First-principles data

Ag3Al5 intermetallic (P-4m2), Zn-for-Ag substitution (next to 4 Ag and 8 Al), 1 in 12
functional: r²SCAN+SOC
remark: doubtful
mean density of states in a window of roughly ±0.4 eV centred on E_F: 0.350 states/eV per atom

Eu2RhCuIn4 (Amm2)
functional: r2SCAN
worst-axis resistivity scaling figure of merit ρ_0 × λ: 22.4 ×10⁻¹⁶ Ω m²
spin polarisation of the current: -23 %

Fe9Si12B3O40NH8 (P1)
functional: r²SCAN+U+rVV10
exfoliation energy normalised by in-plane area: 5.6 meV/Å²

SnAg2Se2S (Cmc2_1)
functional: r²SCAN and r²SCAN+rVV10
highest polar LO phonon frequency: 321 cm^-1

niobium indium sulfide (Nb2In11S4) (P-3m1)
functional: r2SCAN
magnetization M: 0.00 μB/atom

hafnium molybdenum nitride (HfMoN2) (Pnma)
functional: r2SCAN
B_0: 306 GPa

Y2CuAg3 intermetallic (P4mm)
functional: r2SCAN
imaginary part of the interband dielectric function at 3 eV: 8.4
imaginary part of the interband dielectric function at 5 eV: 5.8

lithium silver fluoride (LiAg2F4) (Fddd)
functional: HSE06
size of the largest magnetic moment inside any silver atomic sphere: 0.32 Bohr magnetons

C2H3CuN4 (P2_1/c)
functional: r²SCAN+rVV10
mean Bader atomic volume of copper: 14.8 Å³
mean Bader atomic volume of carbon: 6.7 Å³
mean Bader atomic volume of nitrogen: 12.8 Å³
mean Bader atomic volume of hydrogen: 4.1 Å³

Cu2ZnSiS4 (Pc)
functional: r2SCAN
elastic modulus c46: 0.1 GPa

H4Si2C2OF2(0 1 0) slab (Imm2)
functional: r²SCAN+rVV10
specific surface energy: 0.12 J/m2

FeCo2 intermetallic (P2/m)
functional: HSE06
theoretical E_gap: 0.00 eV

La4SiBiSe2 (P2/m)
functional: r²SCAN+rVV10
mean Bader atomic volume of lanthanum: 24.1 Å³
mean Bader atomic volume of silicon: 37.6 Å³
mean Bader atomic volume of bismuth: 43.0 Å³
mean Bader atomic volume of selenium: 35.2 Å³

alpha-CaF2, vacancy–H complex (v_Ca–H_i)
functional: r2SCAN
remark: v_Ca–H_i(-3) may not be converged
trap level E_t − E_v (−1/−3): 6.33 eV

Ni2Ge/In2AsP(001) interface
functional: r²SCAN with HSE06 band edges
remark: this method failed a lab check: a barrier's change between two contacts on one III–V crystal; this method failed a lab check: a barrier's change between two nitrides or other such compounds on Si or Ge
n-type SBH: 0.0379 eV
p-type SBH: 0.713 eV

lead zirconium tin oxide (Pb2ZrSnO6) (Pmm2), +2% biaxial strain in the (001) plane
functional: GW (G0W0 from r²SCAN)
theoretical E_gap: 3.41 eV

La8FeAg2 intermetallic (C2/m)
functional: r2SCAN
La–Fe nearest-neighbor distance: 2.78 Å
La–Ag nearest-neighbor distance: 3.13 Å

lithium europium antimonide (LiEuSb) (Pnma)
functional: r²SCAN+rVV10
modulus of elasticity in shear: 32.4 GPa
Young's modulus: 76.0 GPa
Poisson's ratio: 0.17
calculated density: 6.07 g cm⁻³
bulk modulus: 38.5 GPa
universal anisotropy index (5G_V/G_R + K_V/K_R − 6): 0.24

scandium indium germanide (ScInGe) (Cmcm)
functional: r2SCAN
bare plasma frequency ω_pl: 3.78 eV
√⟨v_F²⟩: 5.85 ×10⁵ m/s
product of electrical resistivity ρ and carrier mean free path λ: 21.8 ×10⁻¹⁶ Ω m²
lowest free-carrier plasma energy: 3.46 eV
maximum Drude plasma frequency: 4.34 eV
ρ × λ (best axis): 15.6 ×10⁻¹⁶ Ω m²

Mg14ZrBi intermetallic (P-6m2)
functional: r2SCAN
bare plasma frequency ω_pl: 3.49 eV
√⟨v_F²⟩: 4.79 ×10⁵ m/s
product of electrical resistivity ρ and carrier mean free path λ: 21.7 ×10⁻¹⁶ Ω m²
lowest free-carrier plasma energy: 2.78 eV
maximum Drude plasma frequency: 3.80 eV
ρ × λ (best axis): 18.9 ×10⁻¹⁶ Ω m²

potassium silver arsenide (K3Ag3As2) (R-3m)
functional: HSE06
formation energy per atom: -0.41 eV/atom

beta-PtO2 (Pnnm), interstitial O, in equilibrium with the phases into which the crystal would decompose
functional: r²SCAN with HSE06 band edges
formation energy (E_F = E_g/2): 3.86 eV

YSc2MgPd4 (R-3m)
functional: r2SCAN
Y 4d projected DOS at the Fermi level (states/eV per Y atom): 0.77
Sc 3d projected DOS at the Fermi level (states/eV per Sc atom): 0.84
Pd 4d projected DOS at the Fermi level (states/eV per Pd atom): 0.18

Sr2Ag2Au (C2/m)
functional: r2SCAN
energy width ΔE of the hyperbolic window: 0.00 eV
absorptive part ε_2 of the interband dielectric function averaged from 800 to 2500 nm: 30

lithium copper titanium telluride (LiCu3TiTe4) (P-43m), +1.5% biaxial strain in the (111) plane
functional: PBEsol
theoretical E_gap: 0.98 eV
experiment: unstrained LiCu3TiTe4 (P-43m): band gap 1.34 eV (powder, diffuse reflectance)

lanthanum yttrium oxide (La3YO6) (Ia-3), at 300 K
functional: r2SCAN
lattice contribution to the thermal conductivity: 6.4 W/(m·K)
κ_lat without phonon-isotope scattering: 6.4 W/(m·K)
lattice thermal conductivity of a polycrystal with 100 nm grains: 3.6 W/(m·K)
thermal diffusivity α (lattice only): 3.2 mm²/s
constant-volume heat capacity: 2.02 MJ/(m³ K)
heat-capacity-weighted mean anharmonic linewidth relative to frequency (%): 2.1

SrRh2P4O14 (P-1)
functional: r2SCAN
low-frequency dielectric constant: 8.0

strontium bismuth ruthenium oxide (Sr7Bi8Ru6O42) (P3)
functional: r2SCAN
modulus of elasticity in shear: 40 GPa
Young's modulus: 104 GPa

cubic ZnGa2O4(100) on top of brownmillerite Ba2In2O5(100)
functional: r²SCAN+rVV10 with HSE06 band edges
ΔE_v (ZnGa2O4 relative to Ba2In2O5): 0.11 eV
ΔE_c (ZnGa2O4 relative to Ba2In2O5): 2.35 eV

PdAg intermetallic (P-6m2)
functional: r2SCAN
optical absorption per unit volume of a small spherical particle in water between 400 and 700 nm: 20 μm²/μm³
optical absorption per unit volume of a small spherical particle in water between 700 and 1350 nm: 6.0 μm²/μm³

RuAg3O3F3 (R3)
functional: r2SCAN
electric field gradient (EFG) V_zz at ruthenium nuclei: -4.89 ×10²¹ V/m²
quadrupole asymmetry parameter for ruthenium: 0.00
abs(C_Q) for Ru: 54.4 MHz
highest pure quadrupole resonance frequency of ruthenium: 16.3 MHz
electric field gradient (EFG) V_zz at oxygen nuclei: 5.80 ×10²¹ V/m²
quadrupole asymmetry parameter for oxygen: 0.89

Co2Ni3Cu intermetallic (P-3m1)
functional: MACE-MPA-0 (machine-learned potential)
minimum optical phonon frequency ω_min at the Γ point (imaginary modes negative): 111.3 cm^-1